First-principles data

TiMg3SrN4 in I41/a was studied in r²SCAN, where its V/N equals 13 Å³/atom.
Within r2SCAN+rVV10, Ta2CsS4 in Pnnm is found to have an imaginary part of the interband dielectric function at 0.5 eV of 0.16, an imaginary part of the interband dielectric function at 0.75 eV of 0.07, an imaginary part of the interband dielectric function at 1 eV of 0.04, an imaginary part of the interband dielectric function at 1.25 eV of 0.01, an imaginary part of the interband dielectric function at 1.5 eV of 0.00 and an imaginary part of the interband dielectric function at 2 eV of 1.1.
A Zr substitutional on Ti in GaInPd2Ti2 in P-6m2 (on 1 of 12 sublattice sites) was studied in MS1 (remark: doubtful: it includes the strain energy of another functional's geometry), where its substitutional energy equals -0.3 eV.
MgRbCs2Cl5 in Immm was studied in HSE, where its calculated direct gap Eg^dir equals 5.81 eV and its calculated band-gap energy (incl. SOC) equals 5.80 eV.
Within r²SCAN, CuCa2O3 in Immm ((100) biaxial strain, ε = +1%) (remark: without LO-TO splitting) is found to have a highest Γ-point phonon frequency of 623 cm^-1. In the lab, unstrained CuCa2O3 (Immm) shows a highest zone-centre phonon of 670 cm⁻¹ (powder, FTIR transmission).
Within r2SCAN+U, Sr2CoIrO6 in P-1 is found to have an energy above the convex hull of 0.0 meV/atom, a density of 7.05 g/cm³ and a formation energy E_f calculated with spin–orbit coupling (SOC) of -2.041 eV atom⁻¹.
Ta5TiC6 in C2/m was studied in r²SCAN, where its elastic shear modulus equals 230 GPa and its Young's modulus of elasticity equals 560 GPa. Experiment gives Ta5TiC6 (alloy, Fm-3m) a Young's modulus of 544 GPa.
BeYCsF6 in P21/m was studied in r²SCAN, where its electric field gradient Vzz at Cs equals 2.23 ×10²¹ V/m², its ηQ(Cs) equals 0.29, its absolute value of the nuclear quadrupole coupling constant of cesium equals 0.185 MHz, its position of the highest-frequency peak in the cesium NQR spectrum equals 0.039 MHz, its electric field gradient Vzz at Y equals -3.72 ×10²¹ V/m² and its ηQ(Y) equals 0.86.
Within PBE+U, orthorhombic FeNdO3 (remark: 4f moments left out) is found to have a spin moment per Fe atom of 3.83 μ_B. In the lab, FeNdO3 (Pnma) shows an ordered moment of 4.57 μB (for Fe, 43 K, neutron powder diffraction).
Within r2SCAN+rVV10, InAg2CaCl8 in P2/m is found to have a ΔEf of -1.4 eV atom⁻¹.
Zn2Ag7Mg2 in Imm2 was studied in r²SCAN, where its plasma frequency ωp equals 6.82 eV, its root mean square (RMS) electron velocity on the Fermi surface equals 10.8 ×10⁵ m/s, its ρ0 × λ equals 11.8 ×10⁻¹⁶ Ω m², its smallest principal plasma frequency equals 6.04 eV, its maximum plasma energy ħω_p equals 7.26 eV and its figure of merit ρλ along the optimal transport axis equals 10.5 ×10⁻¹⁶ Ω m².
A (114) slab of In3Zr in I4/mmm was studied in r²SCAN, where its NH3 adsorption energy ΔE_ads in the molecular state from r2SCAN equals -1.19 eV.
CrP2O6 in C2/c was studied in r2SCAN+U shifted to the HSE06 gap, where its refractive index along the c axis at 589 nm equals 1.62, its refractive index at 589 nm for light polarized along b equals 1.66 and its refractive index at 589 nm normal to the bc plane equals 1.68.
Rh5GeB2 in Immm was studied in r²SCAN, where its absolute value of the nuclear quadrupole coupling constant of boron equals 0.164 MHz and its position of the highest-frequency peak in the boron NQR spectrum equals 0.083 MHz.
Within DD-r2SCANH, Cs2MnCdBr6 in P-6m2 (2 + 2 superlattice) (remark: not the ground state) is found to have a maximum site-projected spin moment of 4.709 μ_B.
HfTaO3N in P21 (at 300 K) was studied in r²SCAN, where its κL equals 13 W/m·K, its lattice thermal conductivity κl in the absence of isotopic disorder equals 13 W/m·K, its lattice thermal conductivity of a polycrystal with 100 nm grains equals 7.9 W/m·K, its lattice thermal diffusivity (D_lat) equals 4.8 mm²/s, its isochoric volumetric heat capacity equals 2.72 MJ/(m³ K) and its anharmonic phonon line width in % of frequency (heat-capacity-weighted average) equals 1.2.
The (113) surface of Pd6ZnBi in P4/mmm was studied in r²SCAN, where its WF equals 4.6 eV.
La in place of Si at the interface of SiO2 on Si(110), abrupt model (1.59×10¹⁴ per cm²) was studied in r²SCAN (remark: energies inside the insulator are largely the cost of charging the slab; an idealized interface; this method failed its lab check), where its interstitial site energy in the bulk-like region of SiO2, referenced to the main interfacial site equals 1.41 eV.
Sn3Ga4Au4 in Immm was studied in r²SCAN, where its electronic density of states N(EF) with SO coupling equals 0.40 per eV per atom.
Within r²SCAN, wurtzite BAs is found to have a largest linear electro-optic coefficient of 0.25 pm/V, a maximum electro-optic figure of merit n³r of 7.27 pm/V and a largest electro-optic n³r normalised to the permittivity along the field of 0.76 pm/V.
LuSeO3Cl in Pnma was studied in HSE, where its calculated band gap equals 6.0 eV.
Y2Ir3AuSi4 in P-4m2 was studied in r²SCAN, where its imaginary part of the interband dielectric function at 0.5 eV equals 62, its imaginary part of the interband dielectric function at 0.75 eV equals 56, its imaginary part of the interband dielectric function at 1 eV equals 36, its imaginary part of the interband dielectric function at 1.25 eV equals 29, its imaginary part of the interband dielectric function at 1.5 eV equals 19 and its imaginary part of the interband dielectric function at 2 eV equals 12.
Within r²SCAN, InCuNiSc in F-43m is found to have an imaginary part of the interband dielectric function at 3 eV of 8.6 and an imaginary part of the interband dielectric function at 5 eV of 8.3.
K3SbO3 in P213 was studied in r²SCAN, where its electric field gradient Vzz at Sb equals -28.0 ×10²¹ V/m², its ηQ(Sb) equals 0.00, its absolute value of the nuclear quadrupole coupling constant of antimony equals 368 MHz, its position of the highest-frequency peak in the antimony NQR spectrum equals 110 MHz, its electric field gradient Vzz at O equals 7.59 ×10²¹ V/m² and its ηQ(O) equals 0.15.